Calculated properties

When Fe4In2O9 (P-3c1) is calculated with DFT (r2SCAN), the B0 is 196 GPa. We ran DFT (r2SCAN) on orthorhombic CuHfPt₂ (Pmmn, no. 59) and found that its total magnetic moment per atom is 0.00 μB per atom. We ran PET-OMAD-S (machine-learned potential) on cubic AlIrLiNb (F4̄3m, no. 216) and found that its B0 is 162 GPa. When Nb3Ru5B2 (P4/mbm) is calculated with DFT (r2SCAN), the Fermi-level density of states is 0.20 per eV per atom. We ran r2SCAN+U on trigonal MgMn₆Nb₄O₁₈ (P3, no. 143) and found that its ΔE_hull is 86 meV/atom and its D_calc is 4.92 g/cm³. Measurements on BaCuTe3Y (Cmcm) find a volume of 30.44 Å³/atom (diffraction). When orthorhombic BaCuTe₃Y (Cmcm, no. 63) is calculated with r2SCAN+rVV10, the V/N is 30.9 A^3/atom. When the Hf 4f level in tetragonal Hf₃Sb (I4̄, no. 82) (reference: hafnium, in space group 194) is calculated with DFT (r2SCAN), the core-level binding energy referenced to the Fermi level is 14.23 eV, the XPS binding energy shift is 0.03 eV, the core-level shift in the initial-state approximation is 0.04 eV and the screening correction to the initial-state core-level shift is -0.01 eV. When Nb2Mn3Co (P63/mmc) is calculated with DFT (r2SCAN), the total magnetic moment per atom is 0.00 μB per atom. In experiments on BrCs (Pm-3m), a = 4.287 Å (single crystal). We ran revPBE+D3 on CsCl-type BrCs (Pm3̄m, no. 221) and found that its length of lattice vector a is 4.364 Å. We ran r2SCAN+U on triclinic CrF₅Fe (P1̄, no. 2) and found that its first-neighbor distance r(Cr–F) is 1.87 Å and its first-neighbor distance r(Fe–F) is 1.93 Å. When tetragonal Au₄Ba₂Ge₃Sn (P4̄m2, no. 115) is calculated with DFT (r2SCAN), the interband contribution to ε2 at 0.5 eV is 69, the interband contribution to ε2 at 0.75 eV is 29, the interband contribution to ε2 at 1 eV is 22, the interband contribution to ε2 at 1.25 eV is 20, the interband contribution to ε2 at 1.5 eV is 19 and the interband contribution to ε2 at 2 eV is 11. When AlTa2Nb4 (C2/m) is calculated with DFT (PBEsol), the electronic DOS in a window of about ±0.2 eV centered on the Fermi energy is 1.034 states/eV per atom. When unstrained PSeU (I4/mmm) is measured, the saturation moment per atom is 0.3433 μB (5 K, spontaneous moment from easy-axis magnetisation). We ran rMS-RPBEl on tetragonal PSeU (P4/nmm, no. 129) ([001] axis strained by +2.4%, remaining dimensions unchanged) and found that its total magnetic moment per atom is 0.74 μB per atom. We ran r2SCAN with HSE06 band edges on F at the O position in trigonal BaGe₄O₉ (P321, no. 150) (Wyckoff site 6g, x = 0.11, y = 0.79, z = 0.69, growth conditions minimizing the defect's E_form) and found that its defect formation energy at the valence band maximum (q = +1) is -2.26 eV and its defect formation energy at the valence band maximum (q = -1) is 5.49 eV. Measurements on Bi2Te3 (rhombohedral, R-3m) find a density of 7.7 g/cm³ (293 K). When Bi2Te3 (Pnma) is calculated with r2SCAN+D3(BJ), the D_calc is 7.572 g/cm³, the average nearest-neighbor distance is 2.976 Å, the length of lattice vector a is 13.12 Å, the b is 4.348 Å, the unit-cell parameter c is 12.31 Å and the mean nearest-neighbor distance dNN(Te) is 2.987 Å. We ran DFT (r2SCAN) on orthorhombic Pd₃Sr₃Zn₈ (Immm, no. 71) (remark: metallic, and in good metals electrons carry most of the heat) and found that its B/G ratio is 1.88, its longitudinal speed of sound is 3.50 km/s, its S-wave velocity VS is 1.95 km/s, its Debye-averaged speed of sound is 2.17 km/s, its Debye characteristic temperature is 239 K and its glass limit of κ_lat is 0.56 W/m·K.